Computed values

Within DFT (r2SCAN), the (001) surface of tetragonal Fe9Si in P4/mmm, tetragonal is found to have a WF of 4.94 eV. The (001) surface of tetragonal DyCr2Si2 in I4/mmm, tetragonal (terminated by a half layer of Dy, with Si beneath) was studied in DFT (r2SCAN), where its WF equals 3.05 eV. Within DFT (r2SCAN), the (100) surface of tetragonal MgRu2Ga2 in P4/mbm, tetragonal (Mg-terminated, with Ga beneath) is found to have a WF of 3.42 eV. Within DFT (r2SCAN), the (100) surface of cubic Ti7WN8 in Fm-3m, cubic (Ti3WN4-terminated, with Ti4N4 beneath) is found to have a WF of 2.91 eV. The (211) surface of A15 trivanadium silicide in Pm-3n, cubic was studied in DFT (r2SCAN), where its WF equals 3.99 eV. As measured, V3Si (A15 (beta-tungsten structure), Pm-3n) has a work function of 4.4 eV ((001) face, previous measurement quoted). Within DFT (r2SCAN), the (20-21) surface of α-zirconium is found to have a WF of 3.70 eV. When Zr (P63/mmc) is measured, the work function is 4.1 eV (thermionic emission). A (110) slab of SrZrPt2 (approximately 10 Å thick, indexed in the ordered unit cell, with La on the outermost Sr sites) was studied in TASK, where its WF equals 2.51 eV. Within r2SCAN+rVV10, the (110) surface of monoclinic Eu3Al2As4 in C2/c, monoclinic (Eu-terminated, with As beneath) is found to have a WF of 2.49 eV. Within hybrid DFT (HSE06), the (0001) surface of trigonal Pt8Ag in P-31m, trigonal (20.4 Å thick) is found to have a WF of 5.76 eV. Within DFT (r2SCAN), the (11-21) surface of hexagonal GdRh3B2 in P6/mmm, hexagonal (terminated by a half layer of Rh, with GdRh2B2 beneath) is found to have a WF of 4.09 eV. Within DFT (r2SCAN), the (010) surface of MnB in Cmcm is found to have a WF of 3.66 eV. The (0001) surface of hcp zinc was studied in DFT (r2SCAN), where its WF equals 4.10 eV. Measurements on it find a work function of 4.4 eV (single crystal, (0001) face, photoemission).